BiVO4 (space group I41/acd) by r2SCAN -> calculated band gap 3.1 eV
lithium neodymium samarium telluride (Li₃Nd₂SmTe₆) (space group C2/m) by r²SCAN+rVV10 (remark: 4f levels left out) -> calculated band gap 1.0 eV
RbInAs (space group C2/m) by HSE06 -> calculated band gap 0.9 eV
GeO₃Pd (space group C2/m) by HSE06 -> calculated band gap 2.4 eV
Li₆YLuBi₄ intermetallic (space group C2/m) by HISS -> calculated band gap 0.3 eV
mercury zinc sulfide (HgZnS₂) (space group Cm) by GW (G₀W₀@r²SCAN) -> calculated band gap 1.6 eV
ClCsEuI₂ (space group P4/mbm) by HSE06 -> calculated band gap 3.2 eV
SiCl3 (space group R-3) by HSE06+D3 -> calculated band gap 6.4 eV
SrHgTe2 (space group Pnnm) by HSE06 -> calculated band gap 2.5 eV
barium bismuth tantalum oxide (Ba₂BiTaO₆) (space group R3̄), at 2 GPa by r2SCAN -> calculated band gap 2.9 eV; vs measured: Ba2BiTaO6 (R-3): band gap = 3.2 eV (film, 40 nm, optical absorption)
AgCu₂SbTe₄ (space group I4̄2m), +0.75% (110) biaxial strain by HSE06 (remark: doubtful) -> calculated band gap 0.3 eV
cesium potassium lead fluoride (CsKPbF₆) (space group P3m1), -1% (0001) biaxial strain by DD-RSH-CAM -> calculated band gap 9.1 eV